{"formula": "Mg2OSe", "sg": "Pmmn, no. 59", "xc": "r2SCAN meta-GGA", "high-frequency relative permittivity": 4.68, "ε_ion": 9.42, "refractive index": 2.16, "n_max − n_min": 0.113, "reflectance in the transparent region below the gap": 0.135, "electronic dipole polarizability [Å³ per formula unit]": 7.93}
{"formula": "zinc aluminum telluride", "sg": "I-4, no. 82", "xc": "HSE06 hybrid DFT", "high-frequency relative permittivity": 7.18, "refractive index": 2.68, "n_max − n_min": 0.010, "reflectance in the transparent region below the gap": 0.208, "electronic dipole polarizability [Å³ per formula unit]": 34.2}
{"formula": "Hf2Pd2GaBi", "sg": "I-42d, no. 122", "xc": "r2SCAN meta-GGA", "high-frequency relative permittivity": 19.7, "ε_ion": 4.24, "refractive index": 4.44, "n_max − n_min": 0.023, "reflectance in the transparent region below the gap": 0.400, "electronic dipole polarizability [Å³ per formula unit]": 25.6}
{"formula": "NaCo2F6", "sg": "C2/m, no. 12", "xc": "r2SCAN+U shifted to the HSE06 gap", "high-frequency relative permittivity": 7.67, "refractive index at 589 nm": 1.45, "long-wavelength Δn": 2.731, "optical anisotropy Δn (589 nm)": 0.425, "direct-transition absorption onset at α = 1 × 10⁴ cm⁻¹ [eV]": 0.46, "calculated E_onset − Eg [eV]": 0.03}
{"formula": "Zn2SnSiAs4", "sg": "I-42m, no. 121", "xc": "r2SCAN meta-GGA", "high-frequency relative permittivity": 13.0, "ε_ion": 1.98, "refractive index": 3.60, "n_max − n_min": 0.085, "reflectance in the transparent region below the gap": 0.319, "electronic dipole polarizability [Å³ per formula unit]": 35.5}
{"formula": "BaInAsO", "sg": "Pmc2_1, no. 26", "xc": "HSE06 hybrid DFT", "high-frequency relative permittivity": 5.93, "refractive index": 2.44, "n_max − n_min": 0.448, "reflectance in the transparent region below the gap": 0.175, "electronic dipole polarizability [Å³ per formula unit]": 16.5}
{"formula": "Ni9O10", "sg": "P-1, no. 2", "xc": "HSE06 hybrid DFT", "high-frequency relative permittivity": 5.87, "refractive index": 2.42, "n_max − n_min": 0.184, "reflectance in the transparent region below the gap": 0.173, "electronic dipole polarizability [Å³ per formula unit]": 26.4}
{"formula": "NaHf2VF11", "sg": "C2/m", "xc": "r2SCAN+U and HSE06", "remark": "has imaginary modes", "high-frequency relative permittivity": 2.13, "refractive index": 1.46, "n_max − n_min": 0.002, "reflectance in the transparent region below the gap": 0.035, "electronic dipole polarizability [Å³ per formula unit]": 14.1, "frequency of the highest polar LO mode [cm-1]": 653}
{"formula": "cubic caesium cadmium chloride", "xc": "HSE06 hybrid DFT", "high-frequency relative permittivity": 3.13, "refractive index": 1.77, "n_max − n_min": 0.000, "reflectance in the transparent region below the gap": 0.077, "electronic dipole polarizability [Å³ per formula unit]": 14.1, "experiment": "CsCdCl3 (P63/mmc): refractive index 1.75 (at 589 nm, along c, grain immersion in white light)"}
{"formula": "WMoO6", "sg": "P2_1/c, no. 14", "xc": "HSE06 hybrid DFT", "high-frequency relative permittivity": 8.16, "refractive index": 2.86, "n_max − n_min": 0.051, "reflectance in the transparent region below the gap": 0.232, "electronic dipole polarizability [Å³ per formula unit]": 17.3}
{"formula": "SrMg2FeH8", "sg": "P-3m1, no. 164", "xc": "r2SCAN meta-GGA", "high-frequency relative permittivity": 4.18, "ε_ion": 7.77, "refractive index": 2.05, "n_max − n_min": 0.047, "reflectance in the transparent region below the gap": 0.118, "electronic dipole polarizability [Å³ per formula unit]": 13.9}
{"formula": "Cd4Be3Si3O12Se", "sg": "P-43n, no. 218", "xc": "r2SCAN meta-GGA", "high-frequency relative permittivity": 3.26, "ε_ion": 4.44, "refractive index": 1.80, "n_max − n_min": 0.000, "reflectance in the transparent region below the gap": 0.082, "electronic dipole polarizability [Å³ per formula unit]": 31.6}
{"formula": "Ca2VO3", "sg": "P-3m1, no. 164", "xc": "r2SCAN+U and HSE06", "high-frequency relative permittivity": 4.03, "ε_ion": 6.76, "refractive index": 2.01, "n_max − n_min": 0.030, "reflectance in the transparent region below the gap": 0.112, "electronic dipole polarizability [Å³ per formula unit]": 8.85}
{"formula": "Ba7Ti(BO3)6", "sg": "R-3", "xc": "HSE06 hybrid DFT", "high-frequency relative permittivity": 3.13, "refractive index": 1.77, "n_max − n_min": 0.017, "reflectance in the transparent region below the gap": 0.077, "electronic dipole polarizability [Å³ per formula unit]": 46.8}
{"formula": "Ba2ZnO3", "sg": "C2/c, no. 15", "xc": "r2SCAN meta-GGA", "high-frequency relative permittivity": 4.02, "ε_ion": 14.7, "refractive index": 2.00, "n_max − n_min": 0.046, "reflectance in the transparent region below the gap": 0.112, "electronic dipole polarizability [Å³ per formula unit]": 12.5}
{"formula": "ThOs4As12", "sg": "Im-3, no. 204", "xc": "r2SCAN meta-GGA", "high-frequency relative permittivity": 21.8, "ε_ion": 39.9, "refractive index": 4.67, "n_max − n_min": 0.000, "reflectance in the transparent region below the gap": 0.419, "electronic dipole polarizability [Å³ per formula unit]": 65.4}
{"formula": "Na2Y2B2TeO10", "sg": "P2_1/c, no. 14", "xc": "HSE06 hybrid DFT", "high-frequency relative permittivity": 3.05, "refractive index": 1.75, "n_max − n_min": 0.019, "reflectance in the transparent region below the gap": 0.074, "electronic dipole polarizability [Å³ per formula unit]": 19.9}
{"formula": "Ba3InAs3", "sg": "Pnma, no. 62", "xc": "r2SCAN and r2SCAN+rVV10", "high-frequency relative permittivity": 9.28, "ε_ion": 8.49, "refractive index": 3.05, "n_max − n_min": 0.276, "reflectance in the transparent region below the gap": 0.256, "electronic dipole polarizability [Å³ per formula unit]": 40.8}
{"formula": "RbFeS2", "sg": "Immm, no. 71", "xc": "HSE06 hybrid DFT", "high-frequency relative permittivity": 4.53, "refractive index": 2.13, "n_max − n_min": 0.523, "reflectance in the transparent region below the gap": 0.130, "electronic dipole polarizability [Å³ per formula unit]": 13.4}
{"formula": "FeAl2", "sg": "Fddd", "xc": "r2SCAN and HSE06", "high-frequency relative permittivity": 33.6, "ε_ion": 25.9, "refractive index": 5.80, "n_max − n_min": 0.625, "reflectance in the transparent region below the gap": 0.498, "electronic dipole polarizability [Å³ per formula unit]": 8.55, "experiment": "FeAl2 (P-1): refractive index 1.74 (at 515 nm, interference layer reflectometry)"}
{"formula": "Cu2MoSe4", "sg": "I-42m, no. 121", "xc": "HSE06 hybrid DFT", "high-frequency relative permittivity": 7.39, "refractive index": 2.72, "n_max − n_min": 0.334, "reflectance in the transparent region below the gap": 0.214, "electronic dipole polarizability [Å³ per formula unit]": 26.4}
{"formula": "InS", "sg": "Pnnm", "xc": "HSE06 hybrid DFT", "high-frequency relative permittivity": 7.48, "refractive index": 2.74, "n_max − n_min": 0.425, "reflectance in the transparent region below the gap": 0.216, "electronic dipole polarizability [Å³ per formula unit]": 8.11}
{"formula": "MoSBr", "sg": "F-43m", "xc": "r2SCAN meta-GGA", "high-frequency relative permittivity": 7.53, "ε_ion": 0.70, "refractive index": 2.74, "n_max − n_min": 0.000, "reflectance in the transparent region below the gap": 0.217, "electronic dipole polarizability [Å³ per formula unit]": 10.3}
{"formula": "Sr3P6O6N8", "sg": "P-3, no. 147", "xc": "r2SCAN meta-GGA", "high-frequency relative permittivity": 3.48, "ε_ion": 8.40, "refractive index": 1.87, "n_max − n_min": 0.082, "reflectance in the transparent region below the gap": 0.091, "electronic dipole polarizability [Å³ per formula unit]": 30.2}
{"formula": "hexagonal soda ash", "xc": "r2SCAN meta-GGA", "remark": "has imaginary modes", "high-frequency relative permittivity": 2.20, "refractive index": 1.48, "n_max − n_min": 0.130, "reflectance in the transparent region below the gap": 0.038, "electronic dipole polarizability [Å³ per formula unit]": 4.94, "frequency of the highest polar LO mode [cm-1]": 1575, "experiment": "Na2CO3 (phase not stated): refractive index 1.535 (single value)"}
{"formula": "lutetium thiophosphate", "sg": "P2_1/c, no. 14", "xc": "HSE06 hybrid DFT", "high-frequency relative permittivity": 4.75, "refractive index": 2.18, "n_max − n_min": 0.301, "reflectance in the transparent region below the gap": 0.138, "electronic dipole polarizability [Å³ per formula unit]": 18.2}
{"formula": "Zn2GaO2N", "sg": "Cmc2_1, no. 36", "xc": "r2SCAN meta-GGA", "high-frequency relative permittivity": 4.70, "ε_ion": 5.01, "refractive index": 2.17, "n_max − n_min": 0.040, "reflectance in the transparent region below the gap": 0.136, "electronic dipole polarizability [Å³ per formula unit]": 9.26}
{"formula": "CaRuF6", "sg": "R-3, no. 148", "xc": "r2SCAN and HSE06", "high-frequency relative permittivity": 2.28, "ε_ion": 2.86, "refractive index": 1.51, "n_max − n_min": 0.020, "reflectance in the transparent region below the gap": 0.041, "electronic dipole polarizability [Å³ per formula unit]": 8.54}
{"formula": "Sn2MoO6", "sg": "P4_2/mnm, no. 136", "xc": "HSE06 hybrid DFT", "high-frequency relative permittivity": 4.68, "refractive index": 2.16, "n_max − n_min": 0.134, "reflectance in the transparent region below the gap": 0.135, "electronic dipole polarizability [Å³ per formula unit]": 14.1}
{"formula": "Rb2PtSe2", "sg": "Immm, no. 71", "xc": "HSE06 hybrid DFT", "high-frequency relative permittivity": 5.23, "refractive index": 2.29, "n_max − n_min": 0.833, "reflectance in the transparent region below the gap": 0.153, "electronic dipole polarizability [Å³ per formula unit]": 20.0}
{"formula": "Ca4Ta2O9", "sg": "P-3c1, no. 165", "xc": "r2SCANh", "high-frequency relative permittivity": 3.50, "min. optical phonon freq. (Γ point) [cm-1]": 68, "highest zone-centre phonon wavenumber with the longitudinal-optical (LO) correction [cm-1]": 788}
{"formula": "monoclinic potassium holmium tungstate", "xc": "HSE06 hybrid DFT", "high-frequency relative permittivity": 3.86, "refractive index": 1.97, "n_max − n_min": 0.072, "reflectance in the transparent region below the gap": 0.106, "electronic dipole polarizability [Å³ per formula unit]": 18.2}